DFT results

Q: What does r2SCAN, quasi-harmonic to first order, at constant pressure, with the electrons' part, if any give for D022 Al3Nb?
A: The constant-pressure heat capacity Cp at 300 K computed with the r2SCAN functional is 88.0 J/(mol K).

Q: What does r2SCAN, quasi-harmonic to first order, at constant pressure, with the electrons' part, if any give for BiBrLi2Se2 in P-3m1, trigonal?
A: The constant-pressure heat capacity Cp at 300 K computed with the r2SCAN functional is 159.6 J/(mol K).

Task: estimate the r2SCAN, quasi-harmonic to first order, at constant pressure, with the electrons' part, if any result for Ca3LaPd4 in Im-3m.
Answer: constant-pressure heat capacity Cp at 300 K computed with the r2SCAN functional 202.4 J/(mol K)

Q: What does r2SCAN, quasi-harmonic to first order, at constant pressure, with the electrons' part, if any give for BaPo2Ra in R-3m, rhombohedral?
A: The constant-pressure heat capacity Cp at 300 K computed with the r2SCAN functional is 100.8 J/(mol K).

Task: estimate the r2SCAN, quasi-harmonic to first order, at constant pressure result for SrS2 in I4/mcm.
Answer: constant-pressure heat capacity Cp at 300 K computed with the r2SCAN functional 70.2 J/(mol K)

Q: What does r2SCAN, quasi-harmonic to first order, at constant pressure give for LaP2Ru2 in I4/mmm, tetragonal?
A: The constant-pressure heat capacity Cp at 300 K computed with the r2SCAN functional is 114.5 J/(mol K).

Task: estimate the r2SCAN, quasi-harmonic to first order, at constant pressure, with the electrons' part, if any result for B4GdNd3O12 in P1, triclinic.
Answer: constant-pressure heat capacity Cp at 300 K computed with the r2SCAN functional 332 J/(mol K)

Q: What does r2SCAN, quasi-harmonic to first order, at constant pressure, with the electrons' part, if any give for HgO2Sr in R-3m, rhombohedral?
A: The constant-pressure heat capacity Cp at 300 K computed with the r2SCAN functional is 86.0 J/(mol K).

Task: estimate the r2SCAN, quasi-harmonic to first order, at constant pressure, with the electrons' part, if any result for B4CdTc in Pbam, orthorhombic.
Answer: constant-pressure heat capacity Cp at 300 K computed with the r2SCAN functional 104.4 J/(mol K)

Q: What does r2SCAN, quasi-harmonic to first order, at constant pressure, with the electrons' part, if any give for ZrPtSn in F-43m?
A: The constant-pressure heat capacity Cp at 300 K computed with the r2SCAN functional is 72.3 J/(mol K).

Task: estimate the r2SCAN, quasi-harmonic to first order, at constant pressure, with the electrons' part, if any result for Na2Pd3In in R-3m.
Answer: constant-pressure heat capacity Cp at 300 K computed with the r2SCAN functional 149.4 J/(mol K)

Q: What does r2SCAN, quasi-harmonic to first order, at constant pressure give for Heusler Ru2SnTi?
A: The constant-pressure heat capacity Cp at 300 K computed with the r2SCAN functional is 93.6 J/(mol K).

Q: What does r2SCAN, quasi-harmonic to first order, at constant pressure give for SrHCl in P4/nmm?
A: The constant-pressure heat capacity Cp at 300 K computed with the r2SCAN functional is 57.0 J/(mol K).

Task: estimate the r2SCAN, quasi-harmonic to first order, at constant pressure, with the electrons' part, if any result for Al2Hf3IrZr3 in P-62m, hexagonal.
Answer: constant-pressure heat capacity Cp at 300 K computed with the r2SCAN functional 221.4 J/(mol K)

Task: estimate the r2SCAN, quasi-harmonic to first order, at constant pressure, with the electrons' part, if any result for BMo in I41/amd, tetragonal.
Answer: constant-pressure heat capacity Cp at 300 K computed with the r2SCAN functional 37.6 J/(mol K)
When BMo (I41/amd) is measured, the heat capacity is 39.4 J/(mol K) (polycrystal, 298.16 K, drop calorimetry).

Q: What does r2SCAN, quasi-harmonic to first order, at constant pressure, with the electrons' part, if any give for F3Gd in P63/m, hexagonal?
A: The constant-pressure heat capacity Cp at 300 K computed with the r2SCAN functional is 87.6 J/(mol K).
In experiments on F3Gd (Pnma), the heat capacity is 88.4 J/(mol K) (298.15 K).

Q: What does r2SCAN, quasi-harmonic to first order, at constant pressure, with the electrons' part, if any give for TaNiB2 in Pnma?
A: The constant-pressure heat capacity Cp at 300 K computed with the r2SCAN functional is 74.0 J/(mol K).

Q: What does r2SCAN, quasi-harmonic to first order, at constant pressure, with the electrons' part, if any give for CaLaSi4Tc4 in P4/mmm, tetragonal?
A: The constant-pressure heat capacity Cp at 300 K computed with the r2SCAN functional is 230 J/(mol K).

Task: estimate the r2SCAN, quasi-harmonic to first order, at constant pressure, with the electrons' part, if any result for Ge3La4 in I-43d, cubic.
Answer: constant-pressure heat capacity Cp at 300 K computed with the r2SCAN functional 172.9 J/(mol K)

Q: What does r2SCAN, quasi-harmonic to first order, at constant pressure, with the electrons' part, if any give for Cs2NbO6Sb in P21/m, monoclinic?
A: The constant-pressure heat capacity Cp at 300 K computed with the r2SCAN functional is 201 J/(mol K).

Q: What does r2SCAN, quasi-harmonic to first order, at constant pressure, with the electrons' part, if any give for Nd4TaNb3O16 in P2?
A: The constant-pressure heat capacity Cp at 300 K computed with the r2SCAN functional is 473 J/(mol K).

Task: estimate the r2SCAN, quasi-harmonic to first order, at constant pressure, with the electrons' part, if any result for InSn7 in P-43m, cubic.
Answer: constant-pressure heat capacity Cp at 300 K computed with the r2SCAN functional 196.0 J/(mol K)

Task: estimate the r2SCAN+D4, quasi-harmonic to first order, at constant pressure result for WC-type TeZr.
Answer: constant-pressure heat capacity Cp at 300 K computed with the r2SCAN functional 48.2 J/(mol K)

Task: estimate the r2SCAN, quasi-harmonic to first order, at constant pressure, with the electrons' part, if any result for As2NiTm2 in P63/mmc, hexagonal.
Answer: constant-pressure heat capacity Cp at 300 K computed with the r2SCAN functional 121.0 J/(mol K)